First-principles data

When In2 N4 Sc1 Y1 (space group C2/m, monoclinic) is calculated with PBEsol, the elastic Debye temperature θD is 531.4 K. When La1 Zn1 (space group Pnma, orthorhombic) is calculated with r2SCAN, the La-5d N(EF) per eV per La atom is 0.86, the La-4f N(EF) per eV per La atom is 0.10 and the Zn-3d N(EF) per eV per Zn atom is 0.009. We ran r2SCAN + SOC on holes in CaAuAs (space group P63/mmc) (remark: The undoped crystal's own electrons and holes change the coefficient by 10 μV/K or more up to 10²⁰ per cm³ at 300 K, up to 10²⁰ at 600 K and up to 10²⁰ at 900 K, and the second set's often at heavier doping and lower temperature too. Those values hang on the overlap, and on giving electrons and holes the same relaxation time. r2SCAN can close a real gap) and found that its S at carrier concentration 1e+18 cm⁻³ and T = 600 K is 17 μV/K, its S at carrier concentration 1e+19 cm⁻³ and T = 600 K is 20 μV/K, its S at carrier concentration 1e+20 cm⁻³ and T = 600 K is 29 μV/K and its S at carrier concentration 1e+21 cm⁻³ and T = 600 K is 29 μV/K. We ran r2SCAN on Ca3Ru2O7 (space group Cmc21) (at 600 K) and found that its median mean free path Λ of thermal energy carriers is 17 nm, its median vg (heat carriers) is 3.4 km/s and its median heat-carrier lifetime is 4.0 ps. We ran r2SCAN on Pb2 S1 Te1 (space group R-3m, rhombohedral) and found that its density is 7.81 g cm⁻³, its E_hull (compound itself excluded from the hull) is 24 meV atom⁻¹ and its cohesive energy is 3.28 eV per atom. We ran r2SCAN+rVV10 on a-Hf0.59Zr0.41O1.29N0.48 (remark: a learned potential made the glass; this method failed its lab check; its conductivities tend to be low) and found that its 100 K thermal conductivity by the Allen-Feldman (AF) method is 0.423 W/m·K, its 150 K thermal conductivity by the Allen-Feldman (AF) method is 0.587 W/m·K, its 200 K thermal conductivity by the Allen-Feldman (AF) method is 0.710 W/m·K, its 250 K thermal conductivity by the Allen-Feldman (AF) method is 0.798 W/m·K, its 400 K thermal conductivity by the Allen-Feldman (AF) method is 0.941 W/m·K and its 500 K thermal conductivity by the Allen-Feldman (AF) method is 0.984 W/m·K. When Rb3 S6 Sr2 U1 (space group C2/m, monoclinic) is calculated with r2SCAN+rVV10, the n-type DOS effective mass is 5.6 m_0, the NC (300 K) is 3.3e+20 cm^-3, the spacing of the two lowest conduction bands in the spin channel of the CBM is 0.01 eV, the separation between the spin-up and spin-down conduction band minima is 0.44 eV, the hole DOS mass mdh is 21 m_0 and the valence band effective density of states Nv at 300 K is 2.4e+21 cm^-3. When C14H9BrOS (space group P21) is calculated with r2SCAN+rVV10, the magnitude of e²qQ/h at the S site is 38.9 MHz, the highest pure quadrupole resonance frequency of sulfur is 21.3 MHz, the bromine electric field gradient (Vzz) is 73.2 ×10²¹ V/m², the Br-site field-gradient asymmetry parameter is 0.08, the magnitude of e²qQ/h at the Br site is 547 MHz and the highest pure quadrupole resonance frequency of bromine is 274 MHz. We ran r2SCAN on Ni50B35Ta15 metallic glass (remark: a learned potential made the glass) and found that its density is 10.1 g cm⁻³. We ran a dielectric-dependent hybrid + SOC on the β-AlxIn1−xGaO3 (x = 0.5)/β-(InxGa1−x)2O3 (x = 0.125) heterojunction on a (001) β-In0.25Ga1.75O3 substrate and found that its conduction band offset (β-In0.25Ga1.75O3 relative to β-Al0.5In0.5GaO3) is -0.160 eV, its calculated energy gap of β-Al0.5In0.5GaO3 is 4.718 eV and its calculated energy gap of β-In0.25Ga1.75O3 is 4.739 eV. We ran r2SCAN+rVV10 on C7H10O5 (space group P21) and found that its distance between the nearest hydrogen and oxygen atoms is 0.98 Å, its distance between the nearest carbon and hydrogen atoms is 1.09 Å and its distance between the nearest carbon and oxygen atoms is 1.22 Å. We ran r2SCAN+D3(BJ) on TaMoS3Te (space group P3m1) (remark: doubtful: two programs disagree under rVV10) and found that its magnetic moment is 0.14 μ_B/atom. We ran r2SCAN on YNi2C2 (space group Cm) and found that its enthalpy of formation is -0.29 eV per atom. We ran r2SCAN on pyrochlore gadolinium hafnate and found that its magnetic moment is 0.00 μ_B/atom. When tetragonal thallium monoselenide is calculated with r2SCAN+rVV10, the atomic volume is 28.4 A^3/atom. When it is measured, the volume is 28.02 Å³/atom (diffraction). We ran r2SCAN+rVV10 on Tl3PaU3Te8 (space group R-3m) and found that its distance to the convex hull is 28 meV atom⁻¹, its cohesive energy is 4.32 eV per atom, its density is 7.68 g cm⁻³ and its formation energy with SOC is -0.808 eV per atom.